Calculations on zinc-blende BP (space group No. 216) (-1.5% biaxial strain parallel to (001)) with PBE0 yield a calculated minimum direct energy gap of 5.026 eV. In experiments on BP (F-43m), the smallest direct gap is 4.25 eV (film, photo- and electroreflectance). Calculations on the (11-20) surface of MgIn2N2 (space group R-3m) (6.7 Å film) with PBE yield a mean NN distance of 2.148 angstrom, a film thickness measured between the outermost atomic centers of 5.297 angstrom and a shortest interatomic distance d$_{min}$ of 2.105 angstrom. With HSE06@PBE, we obtain for GeSi$_{4}$ (space group No. 12) a calculated minimum direct energy gap of 1.506 eV. Calculations on Mg$_{3}$VO$_{4}$ (space group No. 65) with HSE06 yield a largest atom-resolved magnetic moment of 2.20 μB, a J$_{s}$ of 0.00 T and an energy advantage of parallel spin alignment over the best alternative arrangement of -145 meV per magnetic atom.